Computed values

| Crystal | Space group | Functional | Result | measured |
|---|---|---|---|---|
| FeMoO4 | P-1 | r2SCAN | G 32 GPa; Young's modulus 85 GPa | - |
| B2 RuAl | - | r2SCAN | G 116 GPa; Young's modulus 297 GPa | shear modulus 106 GPa (polycrystal, experimental column of Table 8), Young's modulus 271 GPa (polycrystal, experimental column of Table 8) |
| β-SrSi2 | - | r2SCAN | G 42 GPa; Young's modulus 101 GPa | - |
| Y3RhPd2InSn2 | Amm2, no. 38 | r2SCAN | G 41.4 GPa; Young's modulus 110 GPa; Poisson's ratio ν 0.32; ρ_calc 8.04 g/cm^3; bulk modulus B 104 GPa; A^U 0.91 | - |
| CsLuZnSe3 | Cmcm, no. 63 | r2SCAN+rVV10 | G 21 GPa; Young's modulus 51 GPa | - |
| In2SiF6 | Fmmm, no. 69 | r2SCAN+rVV10 | G 7.6 GPa; Young's modulus 20.2 GPa; Poisson's ratio ν 0.33; ρ_calc 4.35 g/cm^3; bulk modulus B 17.9 GPa; A^U 11 | - |
| Cu3Si | Pmmn | r2SCAN | G 66 GPa | - |
| Mg2Ag5Cd5 | C2/m | r2SCAN | G 18 GPa; Young's modulus 49 GPa | - |
| inverse spinel CuCo2O4 | Imma, no. 74 | r2SCAN+U | G 76 GPa; Young's modulus 204 GPa | - |
| AlZr6N4 | Cmcm, no. 63 | r2SCAN | G 113 GPa; Young's modulus 282 GPa | - |
| CeNi4B | P6/mmm, no. 191 | r2SCAN | G 77.7 GPa; Young's modulus 202 GPa; Poisson's ratio ν 0.30; ρ_calc 8.64 g/cm^3; bulk modulus B 169 GPa; A^U 0.02 | - |
| SrAu4Ga8Si | P4mm, no. 99 | r2SCAN | G 22.1 GPa; Young's modulus 60.8 GPa; Poisson's ratio ν 0.38; ρ_calc 8.92 g/cm^3; bulk modulus B 83.3 GPa; A^U 0.55 | - |
| CsTi9Sb6Te6 | P-31m, no. 162 | r2SCAN+rVV10 | G 13 GPa; Young's modulus 35 GPa | - |
| Na4PuO4(OH)3·2H2O | P-1, no. 2 | r2SCAN | G 15.8 GPa; Young's modulus 41.4 GPa; Poisson's ratio ν 0.31; ρ_calc 3.54 g/cm^3; bulk modulus B 35.9 GPa; A^U 0.98 | - |
| Cs2GeCl6 | Fm-3m | r2SCAN+rVV10 | G 8.3 GPa; Young's modulus 21.2 GPa; Poisson's ratio ν 0.27; ρ_calc 3.50 g/cm^3; bulk modulus B 15.6 GPa; A^U 0.44 | density 3.45 g/cm³ ((NH4)2PtCl6 type, single crystal) |
| Sr2Ni5Si4 | C2/m | r2SCAN | G 40.5 GPa; Young's modulus 103 GPa; Poisson's ratio ν 0.27; ρ_calc 5.22 g/cm^3; bulk modulus B 73.2 GPa; A^U 1.7 | - |
| CrPd6Ag | P4/mmm, no. 123 | r2SCAN | G 50.9 GPa; Young's modulus 138 GPa; Poisson's ratio ν 0.36; ρ_calc 11 g/cm^3; bulk modulus B 164 GPa; A^U 1.1 | - |
| Au2HfIn | Fm-3m, no. 225 | PBEsol | G 29 GPa; Young's modulus 82 GPa | - |
| Y6Mg5In | Cmmm, no. 65 | r2SCAN | G 29.5 GPa; Young's modulus 73.2 GPa; Poisson's ratio ν 0.24; ρ_calc 3.89 g/cm^3; bulk modulus B 47.2 GPa; A^U 2.4 | - |
| Mg5Ga4Al4 | I4/m, no. 87 | r2SCAN | G 24.0 GPa; Young's modulus 63.9 GPa; Poisson's ratio ν 0.33; ρ_calc 3.47 g/cm^3; bulk modulus B 62.1 GPa; A^U 0.26 | - |
| MnFe2Ir | P4/mmm, no. 123 | r2SCAN | G 107 GPa; Young's modulus 270 GPa; Poisson's ratio ν 0.26; ρ_calc 11.6 g/cm^3; bulk modulus B 182 GPa; A^U 1.3 | - |
| WNi6Cu | P4/mmm, no. 123 | r2SCAN | G 101 GPa; Young's modulus 264 GPa; Poisson's ratio ν 0.31; ρ_calc 11.2 g/cm^3; bulk modulus B 235 GPa; A^U 0.98 | - |
| BaSi7N10 | Pc, no. 7 | r2SCAN | G 112 GPa; Young's modulus 278 GPa; Poisson's ratio ν 0.24; ρ_calc 3.69 g/cm^3; bulk modulus B 176 GPa; A^U 0.17 | - |
| Bi2S6O21 | P-1, no. 2 | r2SCAN | G 17.7 GPa; Young's modulus 44.8 GPa; Poisson's ratio ν 0.27; ρ_calc 4.01 g/cm^3; bulk modulus B 28.7 GPa; A^U 1.5 | - |
| Sc2VAl3 | R-3m, no. 166 | r2SCAN | G 72.5 GPa; Young's modulus 173 GPa; Poisson's ratio ν 0.20; ρ_calc 3.38 g/cm^3; bulk modulus B 94.9 GPa; A^U 0.12 | - |
| Hf5Ti2N8 | Cmcm | r2SCAN | G 156 GPa; Young's modulus 391 GPa | - |
| NiTe3 | Pnnm, no. 58 | r2SCAN+rVV10 | G 25 GPa; Young's modulus 64 GPa | - |
| SrMgZnGe2 | I-4m2, no. 119 | r2SCAN | G 36.9 GPa; Young's modulus 90.9 GPa; Poisson's ratio ν 0.23; ρ_calc 4.94 g/cm^3; bulk modulus B 56.4 GPa; A^U 0.11 | - |
| Ag2BeSnTe4 | I-42m, no. 121 | r2SCAN | G 17 GPa; Young's modulus 45 GPa | - |
| Y2Zn3 | Immm, no. 71 | r2SCAN | G 33 GPa; Young's modulus 85 GPa | - |
| Ni5Sb2 | C2/m | r2SCAN | G 57 GPa; Young's modulus 154 GPa | - |
| RbCr5Te8 | C2/m, no. 12 | r2SCAN+rVV10 | G 21.6 GPa; Young's modulus 54.8 GPa; Poisson's ratio ν 0.27; ρ_calc 5.97 g/cm^3; bulk modulus B 39.0 GPa; A^U 0.33 | - |